Task: estimate the r²SCAN result for Sn<sub>3</sub>CuRh<sub>4</sub>La<sub>2</sub> (P-4m2).
Answer: interband ε2 (3 eV) 9.9 and interband ε2 (5 eV) 6.1

Q: What does r2SCAN+rVV10 give for In<sub>3</sub>SBr<sub>7</sub> (P3m1)?
A: The electron density of states mass is 0.31 m_e, the effective density of conduction states at 300 K is 4.4e+18 per cm³, the distance to the next conduction band is 0.29 eV, the hole mass is 4.6 m_e, the hole density of states mass is 13 m_e and the effective density of valence states at 300 K is 1.2e+21 per cm³.

Q: What does r2SCAN+rVV10 give for Bi<sub>12</sub>Pt<sub>4</sub>Ba (Im-3)?
A: The states at the Fermi level per eV per atom of its element (Ba 5d) is 0.43, the states at the Fermi level per eV per atom of its element (Pt 5d) is 0.38, the states at the Fermi level per eV per atom of its element (Bi 6s) is 0.081 and the states at the Fermi level per eV per atom of its element (Bi 6p) is 0.45.

Q: What does r²SCAN give for Sn<sub>3</sub>Ca<sub>4</sub>GeN<sub>8</sub> (R-3m) (at 300 kelvin)?
A: The frequency below which heat is carried in 100 nm grains (50%) is 116 cm-1 and the frequency below which heat is carried in 100 nm grains (90%) is 305 cm-1.

Task: estimate the r²SCAN result for ZnIrMgSi (P6<sub>3</sub>mc).
Answer: formation energy -0.58 eV/atom

Q: What does r²SCAN give for BiNi<sub>2</sub>Te (Pbcm)?
A: The field gradient Vzz (Bi) is 19.9 ×10²¹ V/m², the field gradient's asymmetry (Bi) is 0.32, the quadrupole coupling size (Bi) is 203 MHz, the highest NQR line (Bi) is 33.6 MHz, the field gradient Vzz (Te) is 1.60 ×10²¹ V/m² and the field gradient's asymmetry (Te) is 0.62.

Q: What does r²SCAN give for Rb<sub>3</sub>TeF (Pm-3m) (+3% biaxial strain parallel to (001))?
A: The lowest optical phonon at the zone centre (negative if imaginary) is 41.71 cm⁻¹.

Q: What does r²SCAN give for Ac3BSe6 (Cmc21)?
A: The formation energy is -1.75 eV/atom.

Task: estimate the GGA-PBEsol result for L21 GaMnCo<sub>2</sub> (+1% biaxial strain parallel to (111)) (remark: without LO-TO splitting).
Answer: highest zone-center phonon frequency 273 cm-1
As measured, GaMnCo2 (Fm-3m) has a highest zone-centre phonon of 260 cm⁻¹ (film, room-temperature infrared reflectance and transmittance).

Task: estimate the r²SCAN result for InPtPd<sub>14</sub> (Amm2).
Answer: nearest neighbours (Pd–Pt) 2.76 Å, nearest neighbours (Pd–In) 2.77 Å and nearest neighbours (Pd–Pd) 2.77 Å

Task: estimate the r2SCAN+rVV10 result for MgSr<sub>2</sub>P<sub>2</sub> (Cmc2<sub>1</sub>).
Answer: energy above hull 0.0 meV/atom, cohesive energy 3.80 eV/atom and density 3.26 g/cm³

Task: estimate the rSCAN result for MnLiTl<sub>2</sub>H<sub>6</sub> (P-3m1) (remark: doubtful: it includes the strain energy of another functional's geometry).
Answer: formation energy 0.04 eV/atom

Q: What does r²SCAN give for Sn<sub>3</sub>Ru<sub>2</sub>CoSc<sub>3</sub> (P-62m)?
A: The mean Bader basin volume (Sc) is 10.9 Å³, the mean Bader basin volume (Co) is 15.8 Å³, the mean Bader basin volume (Ru) is 24.0 Å³ and the mean Bader basin volume (Sn) is 22.1 Å³.

Task: estimate the r²SCAN result for reidite (ZrSiO<sub>4</sub>).
Answer: formation energy -3.37 eV/atom
In experiments on ZrSiO4 (zircon, I41/amd), the formation enthalpy is -2033.4 kJ/mol (298 K).

Task: estimate the r²SCAN result for In<sub>6</sub>La<sub>5</sub>Sr (Immm).
Answer: absorption of a small sphere in water (400 to 700 nm) 20 μm²/μm³ and absorption of a small sphere in water (700 to 1350 nm) 4.2 μm²/μm³

Q: What does r²SCAN give for Ir<sub>3</sub>MgP<sub>2</sub> (C2/m)?
A: The interband ε2 (3 eV) is 16 and the interband ε2 (5 eV) is 9.8.

Q: What does r2SCAN+rVV10 give for C<sub>20</sub>H<sub>20</sub>O<sub>6</sub> (P-1)?
A: The electron mass (at 6° from [1−10]) is 2.3 m_e, the electron mass (at 12° from [10−1]) is 8.9 m_e and the electron mass (at 13° from [111]) is 12 m_e.

Task: estimate the r2SCAN+U result for CuAgO<sub>2</sub> (P6<sub>3</sub>/mmc).
Answer: energy above hull 25 meV/atom and density 7.21 g/cm³

Q: What does HSE12 give for Ca2TaO4 (I4/mmm) (at 2 GPa)?
A: The calculated band gap is 0.00 eV.

Task: estimate the r²SCAN result for the point defect Au<sub>Fe</sub> (site 1 of 2) in NiFe<sub>3</sub> (I4/mmm) (1 out of 27).
Answer: density of states within about 0.4 eV of the Fermi level 0.646 states/eV per atom, spin polarisation near the Fermi level -59.59 %, net spin moment of the cell 80.07 μB and largest spin moment on one atom 3.051 μB

Q: What does r2SCAN+rVV10 give for C14H12CoN2O10 (P-1)?
A: The largest spin moment on one atom is 2.671 μB.

Q: What does HSE give for ordered In<sub>0.75</sub>Al<sub>0.25</sub>P (I-42m) (temperature: 300, grain: 20)?
A: The lattice thermal conductivity in its best direction at 300 K by the Boltzmann equation in HSE06 is 39.42 W/(m K), the mean lattice thermal conductivity with one isotope of each element at 300 K by the Boltzmann equation in HSE06 is 38.75 W/(m K), the share of the heat-carrying phonons' scattering that is by four-phonon collisions at 300 K by the Boltzmann equation in HSE06 is 15.1 %, the free path beyond which half of the heat is carried at 300 K by the Boltzmann equation in HSE06 is 666.7 nm, the lattice thermal conductivity along a at 300 K by the Boltzmann equation in HSE06 is 39.42 W/(m K) and the lattice thermal conductivity along b at 300 K by the Boltzmann equation in HSE06 is 39.42 W/(m K).

Task: estimate the r2SCAN+rVV10 result for Ba<sub>2</sub>HOBr (P3m1) (at 600 kelvin).
Answer: lattice thermal conductivity within one 100 nm grain (a) 1.8 W/(m K), lattice thermal conductivity within one 100 nm grain (b) 1.8 W/(m K) and lattice thermal conductivity within one 100 nm grain (c) 1.3 W/(m K)

Task: estimate the r2SCAN + spin-orbit coupling result for GaMnCu<sub>2</sub>S<sub>4</sub> (I-42m).
Answer: orbital moments (spins along c, Cu) 0.019 μB, orbital moments (spins along c, S) -0.001 μB, orbital moments (spins along a, Cu) 0.027 μB and orbital moments (spins along a, S) -0.002 μB

Q: What does Meep, on r2SCAN with the gap of HSE06 give for zinc-blende GaN (F-43m)?
A: The wire grid's extinction ratio at 365 nm is 1.7 dB and the wire grid's transmittance at 365 nm is 93 %.

Task: estimate the r2SCAN+rVV10 result for TbSrNaCl<sub>6</sub> (P-31c).
Answer: nearest neighbours (Tb–Cl) 2.65 Å, nearest neighbours (Na–Cl) 2.75 Å and nearest neighbours (Sr–Cl) 2.90 Å

Task: estimate the r²SCAN result for Ta6S (P-1).
Answer: plasma frequency 1.89 eV, rms Fermi velocity 2.17 ×10⁵ m/s, resistivity times mean free path 33.0 ×10⁻¹⁶ Ω m², lowest plasma frequency 1.62 eV, highest plasma frequency 2.13 eV and resistivity times mean free path along best axis 27.6 ×10⁻¹⁶ Ω m²

Q: What does r²SCAN give for AuPd<sub>6</sub>Fe (P4/mmm)?
A: The resistivity times mean free path along worst axis is 10.8 ×10⁻¹⁶ Ω m² and the spin polarisation of current is 35 %.

Q: What does r2SCAN+rVV10 give for Ga<sub>2</sub>La<sub>6</sub>ON (Fm-3m)?
A: The electrons per atom (filled shells, La 5d) is 1.9, the band centre from the Fermi level (filled shells, La 5d) is -1.75 eV, the electrons per atom (filled shells, La 4f) is 0.2, the band centre from the Fermi level (filled shells, La 4f) is -2.14 eV, the electrons per atom (filled shells, Ga 4s) is 1.2 and the band centre from the Fermi level (filled shells, Ga 4s) is -5.62 eV.

Q: What does PET-OMat-S (machine-learned potential) give for Al<sub>3</sub>BP<sub>3</sub>Sb (P3m1) (under an applied pressure of 6 GPa)?
A: The volume is 18.9 Å³/atom.

Task: estimate the HSE result for VOCl (Pmmn).
Answer: calculated band gap 3.03 eV
Experiment gives VOCl (Pmmn) a band gap of 2.1 eV.

Task: estimate the r²SCAN result for the ordered CaSe<sub>0.5</sub>S<sub>0.5</sub>(21-34) surface (R-3m) (outermost layer Ca<sub>2</sub>SeS, subsurface Ca<sub>2</sub>SeS).
Answer: surface energy 0.75 J/m2